crystal, symmetry, case, theory, remark, result, experiment
Fe₂Ni₈Si (iron nickel silicide), C2/m, -, DFT-r2SCAN, -, Drude plasma energy ħΩ_p 4.81 eV; r.m.s. Fermi speed 3.81 ×10⁵ m/s; figure of merit ρ_0λ 10.5 ×10⁻¹⁶ Ω m²; minimum unscreened plasma frequency 4.49 eV; maximum plasma frequency 5.26 eV; resistivity scaling figure of merit ρλ for the best axis 8.04 ×10⁻¹⁶ Ω m², -
LaZn₂Sn₂ intermetallic, I4/mmm, -, DFT-r2SCAN, -, reflectivity (450 nm) 58 %; reflectivity (550 nm) 57 %; reflectivity (633 nm) 56 %; reflectivity (650 nm) 57 %, -
CaZn2As2, P-3m1, -1% biaxial strain in the (0001) plane, DFT-PBEsol, -, lattice constant a 4.083 Å; unit-cell edge length c 6.954 Å; ρ 5.303 g/cm³; mean NN distance 2.581 Å; shortest bond length from Zn to its first coordination sphere 2.486 Å; distance from zinc to the furthest atom in its first coordination sphere 2.588 Å, "unstrained CaZn2As2 (CaAl2Si2 type, P-3m1): density 5.06 g/cm³ (X-ray density, X-ray diffraction); unstrained CaZn2As2 (P-3m1): a = 4.162, c = 7.01 Å (diffraction)"
KSeO₄, P1̄, -, HSE06+BSE, -, E_B of the lowest-lying direct exciton 3.200 eV; excitation energy of the lowest-lying bright excitonic state 4.105 eV, -
Ca₅Ga₆O₁₄ (calcium gallium oxide), Cmc2₁, "Mg dopant on a Ga site, Wyckoff position 8b at (0.24, 0.1, 0.27)", r²SCAN with HSE06 band edges, -, free-to-bound emission linewidth at 300 K (electron capture in charge state 0) 0.68 eV, -
(NH₄)₂CO₃·H₂O, Pnma, -, r²SCAN + spin-orbit coupling, -, r2SCAN E_g w/ SOC 4.84 eV, -
LaAuAsH, P3m1, "(112̄0) surface, film thickness 13.0 Å", DFT-HSE06, -, calculated E_g^dir 0.978 eV, -
BaDyO₆I, P312, -, DFT-r2SCAN, doubtful: the cell isn't fully relaxed, formation energy -2.1 eV/atom, -
Au4AgIn, Cmmm, -, PET-OMat-S (machine-learned potential), -, volume 19 Å³ per atom, -
amorphous HfSiO4, -, Nb on Si's site, DFT-HSE06, this method missed its lab check; a learned potential made the glass; only 3 of 6 sites gave a value; often inside a band, "standard deviation of the vertical 0 → -1 trap level above the valence band edge, taken over sites 0.12 eV", -
KSnSb (potassium tin antimonide), P6₃mc, holes, r²SCAN + spin-orbit coupling, "The undoped crystal's own electrons and holes change the coefficient by 10 μV/K or more up to 10¹⁸ per cm³ at 600 K and up to 10¹⁹ at 900 K, and the second set's often at heavier doping and lower temperature too. Those values, of which some even have their sign reversed, hang on the gap, and on giving electrons and holes the same relaxation time. r2SCAN usually makes a gap too narrow. HSE06 gives these bands a gap of 0.64 eV", Seebeck coefficient α for a doping density of 1e+18/cm³ at 300 K 356 uV/K; Seebeck coefficient α for a doping density of 1e+19/cm³ at 300 K 172 uV/K; Seebeck coefficient α for a doping density of 1e+20/cm³ at 300 K 64 uV/K, -
theta-Al2O3, C2/m, Mg on Al's site next to a vacancy of Al, DFT-HSE06, the host may rearrange around Mg_Al–v_Al(+1); Mg_Al–v_Al can rearrange into a lower defect; the host may rearrange around v_Al(+1), pair binding energy (positive means attraction) for (Mg_Al–Vac_Al)⁺¹ from Mg_Al⁰ + Vac_Al⁺¹ 0.61 eV, -
Bi₃ScMo₂O₁₂ (bismuth scandium molybdenum oxide), C2/c, -, DFT-r2SCAN, -, effective mass m_n* for electrons 2° away from the c axis 1.5 m0; electron eff. mass (2° off the (100) normal) 9.9 m0; electron effective mass m_e* along the b direction 12 m0, -
Ca2RhAl3, P63/mmc, "(10-11) surface, ending in Al over Rh and, on the other side, ending in Ca over Ca and 2 Al", DFT-r2SCAN, -, mean surface energy γ 1.19 J/m^2; tensile surface stress averaged over both faces and all in-plane directions 1.2 N/m, -
LaSnTe (lanthanum tin telluride), P4/nmm, -, r²SCAN+rVV10, -, interband ε_2 at 3 eV 8.4; interband ε_2 at 5 eV 10, -
SrPd₂Ag₄ intermetallic, I4/mmm, -, DFT-r2SCAN, -, reflectivity (450 nm) 49 %; reflectivity (550 nm) 57 %; reflectivity (633 nm) 62 %; reflectivity (650 nm) 64 %, -
"aluminum silicon barium oxide glass (Si/(Al+Si+Ba) = 0.22, Ba/(Al+Si+Ba) = 0.05)", -, -, r²SCAN+rVV10, a learned potential made the glass, harmonic c_V at 100 K 0.230 J/g·K; harmonic c_V at 150 K 0.380 J/g·K; harmonic c_V at 200 K 0.511 J/g·K; harmonic c_V at 250 K 0.619 J/g·K; harmonic c_V at 300 K 0.706 J/g·K; harmonic c_V at 400 K 0.830 J/g·K, -
RbSbSe₂, P1̄, -, r²SCAN+rVV10, -, occupied Se 4p band centre relative to the VBM -1.69 eV, -
"HfYON glass (27.1 at.% Hf, 9.5 at.% Y, 53.2 at.% O and 10.1 at.% N)", -, -, r²SCAN+rVV10, a learned potential made the glass, mass density 8.503 g/cm³; modulus of elasticity in tension 135.666 GPa; mean coordination of the cations 6.193; avg. bond length 2.172 Å; E_form -3.413 eV/atom, -
ordered Mg₀.₇₅Zn₀.₂₅Se, P4̄3m, Mg vacancy defect, r²SCAN+rVV10 with HSE06 band edges, further charges may be stable, number of unpaired electrons (q = +2) 0.00; number of unpaired electrons (q = -1) 1; number of unpaired electrons (q = -2) 0.00, -
RbFeScF₆ (rubidium iron scandium fluoride), C2, -, r²SCAN+U, -, Curie–Weiss temperature 0.24 K, -
Sr₂Zn₃Ge (strontium zinc germanide), Pmm2, -, DFT-r2SCAN, -, real part of the relative permittivity at 633 nm -4.6; ε″(633 nm) 9.5, -
CuZnSnO4, Imma, at 300 K, DFT-r2SCAN, -, 50% thermal conductivity accumulation frequency 61 cm^-1; 90% thermal conductivity accumulation frequency 143 cm^-1, -
PtCuAgAu intermetallic, P4mm, -, DFT-r2SCAN, -, reflectivity (450 nm) 58 %; reflectivity (550 nm) 63 %; reflectivity (633 nm) 66 %; reflectivity (650 nm) 66 %, -